First-principles data

With r²SCAN, we obtain for Ca2InSn in P4/mmm an energy above the hull (EAH) of 60 meV per atom, a cohesive energy (E_coh) of 3.09 eV per atom, a N(EF) of 0.31 per eV per atom, a Sommerfeld constant without mass enhancement of 2.96 mJ/(mol K²), a volumetric mass density of 4.70 g cm⁻³ and a formation enthalpy with spin-orbit coupling of -0.640 eV per atom.
With r²SCAN, we obtain for WPd4Cu in Pmmm an energy above the hull (EAH) of 43 meV per atom, a cohesive energy (E_coh) of 4.77 eV per atom, a N(EF) of 0.52 per eV per atom, a Sommerfeld constant without mass enhancement of 7.32 mJ/(mol K²), a volumetric mass density of 12.91 g cm⁻³ and a formation enthalpy with spin-orbit coupling of -0.051 eV per atom.
With r²SCAN, we obtain for Y4GaAl12 in Im-3m, No. 229 an energy above the hull (EAH) of 75 meV per atom, a cohesive energy (E_coh) of 4.05 eV per atom, a N(EF) of 0.38 per eV per atom, a Sommerfeld constant without mass enhancement of 15.1 mJ/(mol K²) and a volumetric mass density of 3.76 g cm⁻³.
Calculations on Sc5In2Al in I4/mmm with r²SCAN yield an energy above the hull (EAH) of 84 meV per atom, a cohesive energy (E_coh) of 3.96 eV per atom, a N(EF) of 0.60 per eV per atom, a Sommerfeld constant without mass enhancement of 11.36 mJ/(mol K²) and a volumetric mass density of 4.49 g cm⁻³.
Calculations on HfZrPdAg in P4mm with r²SCAN yield an energy above the hull (EAH) of 0.0 meV per atom, a cohesive energy (E_coh) of 5.16 eV per atom, a N(EF) of 0.48 per eV per atom, a Sommerfeld constant without mass enhancement of 4.52 mJ/(mol K²), a volumetric mass density of 10.57 g cm⁻³ and a formation enthalpy with spin-orbit coupling of -0.408 eV per atom.
With r²SCAN, we obtain for La3Si4 in Immm an energy above the hull (EAH) of 0.0 meV per atom, a cohesive energy (E_coh) of 5.13 eV per atom, a N(EF) of 0.53 per eV per atom, a Sommerfeld constant without mass enhancement of 8.82 mJ/(mol K²) and a volumetric mass density of 5.23 g cm⁻³.
With r²SCAN, we obtain for Lu2TlC in P6_3/mmc, No. 194 an energy above the hull (EAH) of 0.0 meV per atom, a cohesive energy (E_coh) of 5.15 eV per atom, a N(EF) of 0.38 per eV per atom, a Sommerfeld constant without mass enhancement of 3.60 mJ/(mol K²), a volumetric mass density of 11.2 g cm⁻³ and a formation enthalpy with spin-orbit coupling of -0.594 eV per atom.
Calculations on BaPdZnIn2 in P4/nmm, No. 129 with r²SCAN yield an energy above the hull (EAH) of 102 meV per atom, a cohesive energy (E_coh) of 3.01 eV per atom, a N(EF) of 0.64 per eV per atom, a Sommerfeld constant without mass enhancement of 7.55 mJ/(mol K²) and a volumetric mass density of 7.10 g cm⁻³.
With r²SCAN, we obtain for zeta-MnZn13 an energy above the hull (EAH) of 64 meV per atom, a cohesive energy (E_coh) of 1.56 eV per atom, a N(EF) of 0.23 per eV per atom, a Sommerfeld constant without mass enhancement of 7.7 mJ/(mol K²) and a volumetric mass density of 7.29 g cm⁻³.
Calculations on Ti3C in Immm, No. 71 with r²SCAN yield an energy above the hull (EAH) of 80 meV per atom, a cohesive energy (E_coh) of 5.90 eV per atom, a N(EF) of 0.90 per eV per atom, a Sommerfeld constant without mass enhancement of 8.48 mJ/(mol K²) and a volumetric mass density of 4.42 g cm⁻³.
With r²SCAN, we obtain for α-cobalt (Co) in P6_3/mmc, No. 194 an energy above the hull (EAH) of 34 meV per atom, a cohesive energy (E_coh) of 4.70 eV per atom, a N(EF) of 0.79 per eV per atom, a Sommerfeld constant without mass enhancement of 1.85 mJ/(mol K²) and a volumetric mass density of 9.21 g cm⁻³. Experiment gives Co (P63/mmc) a cohesive energy of 4.4 eV per atom (298 K), a Sommerfeld coefficient of 4.75 mJ/(mol K²) (low-temperature specific heat) and a density of 8.862 g/cm³ (hcp).
With r²SCAN, we obtain for ordered TiGe1.5Si0.5 in Pmma, No. 51 an energy above the hull (EAH) of 54 meV per atom, a cohesive energy (E_coh) of 4.71 eV per atom, a N(EF) of 0.24 per eV per atom, a Sommerfeld constant without mass enhancement of 1.74 mJ/(mol K²) and a volumetric mass density of 6.06 g cm⁻³.
With r²SCAN, we obtain for Sr2Pt4AgIn3 in P-4m2, No. 115 an energy above the hull (EAH) of 57 meV per atom, a cohesive energy (E_coh) of 4.33 eV per atom, a N(EF) of 0.39 per eV per atom, a Sommerfeld constant without mass enhancement of 9.2 mJ/(mol K²), a volumetric mass density of 10.44 g cm⁻³ and a formation enthalpy with spin-orbit coupling of -0.662 eV per atom.
With r²SCAN, we obtain for Sr2YS3 in P-3m1 an energy above the hull (EAH) of 30 meV per atom, a cohesive energy (E_coh) of 5.13 eV per atom, a N(EF) of 0.23 per eV per atom, a Sommerfeld constant without mass enhancement of 3.30 mJ/(mol K²) and a volumetric mass density of 4.00 g cm⁻³.
With r²SCAN, we obtain for Ba2CoAuN in P4/mmm, No. 123 an energy above the hull (EAH) of 35 meV per atom, a cohesive energy (E_coh) of 4.02 eV per atom, a N(EF) of 0.44 per eV per atom, a Sommerfeld constant without mass enhancement of 5.15 mJ/(mol K²), a volumetric mass density of 7.59 g cm⁻³ and a formation enthalpy with spin-orbit coupling of -0.607 eV per atom.
Calculations on Gd5Bi3 in Pnma, No. 62 with r²SCAN+rVV10 yield an energy above the hull (EAH) of 7 meV per atom, a N(EF) of 0.32 per eV per atom, a Sommerfeld constant without mass enhancement of 6.08 mJ/(mol K²), a volumetric mass density of 9.78 g cm⁻³ and a formation enthalpy with spin-orbit coupling of -0.885 eV per atom.
Calculations on LaIrSi in P6_3/mmc, No. 194 with r²SCAN yield an energy above the hull (EAH) of 83 meV per atom, a cohesive energy (E_coh) of 6.26 eV per atom, a N(EF) of 0.74 per eV per atom, a Sommerfeld constant without mass enhancement of 5.19 mJ/(mol K²), a volumetric mass density of 9.09 g cm⁻³ and a formation enthalpy with spin-orbit coupling of -1.018 eV per atom. Experimentally, LaIrSi (P213) has a Sommerfeld coefficient of 2.799 mJ/(mol K²) (at a low temperature, from the heat capacity, on a polycrystal).
With r²SCAN, we obtain for Hf4NbN4 in I4/m an energy above the hull (EAH) of 49 meV per atom, a cohesive energy (E_coh) of 7.33 eV per atom, a N(EF) of 0.31 per eV per atom, a Sommerfeld constant without mass enhancement of 6.57 mJ/(mol K²), a volumetric mass density of 12.67 g cm⁻³ and a formation enthalpy with spin-orbit coupling of -1.653 eV per atom.
Calculations on V2Pt3 in I4/mmm, No. 139 with r²SCAN yield an energy above the hull (EAH) of 29 meV per atom, a cohesive energy (E_coh) of 5.89 eV per atom, a N(EF) of 0.65 per eV per atom, a Sommerfeld constant without mass enhancement of 7.65 mJ/(mol K²), a volumetric mass density of 15.83 g cm⁻³ and a formation enthalpy with spin-orbit coupling of -0.599 eV per atom.
With r²SCAN, we obtain for Zr2Rh5GaB2 in P4/mbm an energy above the hull (EAH) of 15 meV per atom, a cohesive energy (E_coh) of 6.25 eV per atom, a N(EF) of 0.36 per eV per atom, a Sommerfeld constant without mass enhancement of 8.5 mJ/(mol K²) and a volumetric mass density of 9.73 g cm⁻³.
With r²SCAN, we obtain for BaSr2In in Immm, No. 71 an energy above the hull (EAH) of 74 meV per atom, a cohesive energy (E_coh) of 2.28 eV per atom, a N(EF) of 1.01 per eV per atom, a Sommerfeld constant without mass enhancement of 9.56 mJ/(mol K²) and a volumetric mass density of 3.77 g cm⁻³.
With r²SCAN, we obtain for CoRuSi in Pnma, No. 62 an energy above the hull (EAH) of 101 meV per atom, a cohesive energy (E_coh) of 5.57 eV per atom, a N(EF) of 0.44 per eV per atom, a Sommerfeld constant without mass enhancement of 3.09 mJ/(mol K²) and a volumetric mass density of 8.70 g cm⁻³.
Calculations on Rh2Cu in P-3m1, No. 164 with r²SCAN yield an energy above the hull (EAH) of 48 meV per atom, a cohesive energy (E_coh) of 4.88 eV per atom, a N(EF) of 1.00 per eV per atom, a Sommerfeld constant without mass enhancement of 7.05 mJ/(mol K²) and a volumetric mass density of 11.35 g cm⁻³.
With r²SCAN, we obtain for La3Ga4 in Immm an energy above the hull (EAH) of 1 meV per atom, a cohesive energy (E_coh) of 4.05 eV per atom, a N(EF) of 0.51 per eV per atom, a Sommerfeld constant without mass enhancement of 8.47 mJ/(mol K²) and a volumetric mass density of 6.27 g cm⁻³.
Calculations on Rb6(AsF6)F6 in R-3 with r²SCAN yield an energy above the hull (EAH) of 73 meV per atom, a cohesive energy (E_coh) of 3.52 eV per atom, a N(EF) of 0.61 per eV per atom, a Sommerfeld constant without mass enhancement of 27.4 mJ/(mol K²) and a volumetric mass density of 2.96 g cm⁻³.
Calculations on Sr3AgBi3 in C2/m, No. 12 with r²SCAN+rVV10 yield an energy above the hull (EAH) of 70 meV per atom, a cohesive energy (E_coh) of 3.20 eV per atom, a N(EF) of 0.11 per eV per atom, a Sommerfeld constant without mass enhancement of 1.82 mJ/(mol K²), a volumetric mass density of 7.12 g cm⁻³ and a formation enthalpy with spin-orbit coupling of -0.808 eV per atom.
Calculations on SrMg2ZnIn in I4mm, No. 107 with r²SCAN yield an energy above the hull (EAH) of 34 meV per atom, a cohesive energy (E_coh) of 2.09 eV per atom, a N(EF) of 0.62 per eV per atom, a Sommerfeld constant without mass enhancement of 7.35 mJ/(mol K²) and a volumetric mass density of 4.03 g cm⁻³.
With r²SCAN, we obtain for MgRuCuGa in Pmmm, No. 47 an energy above the hull (EAH) of 37 meV per atom, a cohesive energy (E_coh) of 3.90 eV per atom, a N(EF) of 0.33 per eV per atom, a Sommerfeld constant without mass enhancement of 3.12 mJ/(mol K²) and a volumetric mass density of 7.78 g cm⁻³.
Calculations on La8PdIn2 in Immm, No. 71 with r²SCAN yield an energy above the hull (EAH) of 58 meV per atom, a cohesive energy (E_coh) of 4.05 eV per atom, a N(EF) of 1.09 per eV per atom, a Sommerfeld constant without mass enhancement of 28.4 mJ/(mol K²) and a volumetric mass density of 6.82 g cm⁻³.
With r²SCAN, we obtain for Fe3GaB in C2/m an energy above the hull (EAH) of 84 meV per atom, a cohesive energy (E_coh) of 4.71 eV per atom, a N(EF) of 0.37 per eV per atom, a Sommerfeld constant without mass enhancement of 4.40 mJ/(mol K²) and a volumetric mass density of 7.47 g cm⁻³.
With r²SCAN, we obtain for Mn3Fe2Si3 in P63/mcm an energy above the hull (EAH) of 0.0 meV per atom, a cohesive energy (E_coh) of 4.49 eV per atom, a N(EF) of 0.39 per eV per atom, a Sommerfeld constant without mass enhancement of 7.36 mJ/(mol K²) and a volumetric mass density of 6.15 g cm⁻³.
Calculations on YbAl3AmO7 in Cmm2, No. 35 with r²SCAN yield an energy above the hull (EAH) of 0.0 meV per atom, a cohesive energy (E_coh) of 6.24 eV per atom, a N(EF) of 0.87 per eV per atom, a Sommerfeld constant without mass enhancement of 24.6 mJ/(mol K²), a volumetric mass density of 6.56 g cm⁻³ and a formation enthalpy with spin-orbit coupling of -3.328 eV per atom.